Formula; Space group; Case; expt.; Method; Remark; Result
hexagonal DyO3H3; P63/m, #176; -; -; r2SCAN meta-GGA; -; B0 86 GPa
orthorhombic TaCsB2O6; Pmn21, #31; -; -; r²SCAN shifted to the HSE06 gap; -; "refractive index n along [100] at λ = 589 nm 1.77; nb(589 nm) 1.80; index of refraction along c at a wavelength of 589 nm 1.79"
tetragonal MnCe2BaS5; I4/mcm, #140; -; -; r2SCAN meta-GGA; -; "effective density of states in the valence band at 300 K 6.7e+20 cm^-3; separation of the two highest valence bands in the VBM spin channel 0.00 eV; absolute VBM↑–VBM↓ separation 0.87 eV"
rhombohedral Al7GaN4As4; R3m, #160; -; -; DFT (PBEsol); -; mean atomic volume 16 Å^3/atom
tetragonal Zr3Ba4O10; I4/mmm, #139; -; -; r2SCAN meta-GGA; -; net magnetization 0.0 Bohr magnetons per atom
tetragonal Al2Mg6Ba; P4/mmm, #123; -; -; r2SCAN meta-GGA; metallic, and in good metals electrons carry most of the heat; "Wiedemann–Franz estimate of κe at T = 300 K 57 W m-1 K-1; Pugh ratio (K/G) 1.51; longitudinal elastic wave velocity (vl) 5.44 km s⁻¹; vt 3.22 km s⁻¹; mean acoustic wave velocity 3.57 km s⁻¹; Debye temperature 363 K; amorphous limit of the lattice thermal conductivity 0.77 W m-1 K-1"
TlMnGe2Br8; P-1; -; -; r²SCAN+U+rVV10; -; "in-plane effective mass of holes 1.0 m0; DOS effective mass m*_DOS (holes) 1.0 m0; effective density of states in the valence band at 300 K 2.7e+19 cm^-3; separation of the two highest valence bands in the VBM spin channel 0.24 eV; absolute VBM↑–VBM↓ separation 0.11 eV"
K3Ag3As2; R-3m; -; volume 27.64 Å³/atom (diffraction); r²SCAN+rVV10; -; mean atomic volume 27 Å^3/atom
hexagonal Nb2Zr3Si3; P63/mcm, #193; -; -; r2SCAN meta-GGA; -; "mass per unit volume 6.29 g/cm^3; formation energy with respect to competing phases 16 meV per atom; cohesion energy 6.35 eV per atom; density of states at the Fermi level 0.54 per eV per atom"
tetragonal AlNi2AgO4; I-42m, #121; (110) in-plane biaxial strain of +1.2%; -; SevenNet-l3i5 (machine-learned potential); -; lowest optical-branch frequency at the BZ center (negative for an imaginary mode) 49.55 cm^-1
monoclinic NiAgS4; P2/c, #13; -; -; r2SCAN meta-GGA; -; "Ag 4d PDOS at EF (states/eV/Ag atom) 0.31; Ni 3d PDOS at EF (states/eV/Ni atom) 1.17; S 3p PDOS at EF (states/eV/S atom) 0.63"
BaO-terminated barium stannate (001)/niobium(110) interface; -; -; -; r²SCAN+rVV10; this method failed its lab check; "interfacial work of separation 0.99 J/m²; min(W_sep, 2γ_metal) 0.99 J/m²; wetting angle 127 °"
YCuZnAs2; P3m1; -; -; r²SCAN shifted to the HSE06 gap; -; "long-wavelength refractive index 3.88; electronic dielectric constant 15.0; refractive index at 589 nm 4.80; long-wavelength birefringence 0.106; birefringence at 589 nm 0.291; direct absorption edge (α = 1 μm⁻¹) 1.32 eV"
A-site-ordered perovskite Fe4Cu3TbO12; -; -; volume 10.00 Å³/atom (100 K, diffraction); r²SCAN+U; -; mean atomic volume 10 Å^3/atom
triclinic VRhMnSe4; P1, #1; -; -; r2SCAN meta-GGA; -; "dE_g/dP -34.2 meV/GPa; calculated volume deformation potential of the band gap aV 2.11 eV; calculated direct-gap volume deformation potential aV 2.29 eV; slope of ln(magnetic moment) vs. ln(volume) 0.37; bulk modulus B 61.7 GPa"
Ag2Au2Sb; P4/mbm; -; -; r2SCAN meta-GGA; -; "width of the hyperbolic region 0.00 eV; avg. Im ε_inter for λ from 800 to 2500 nm 34"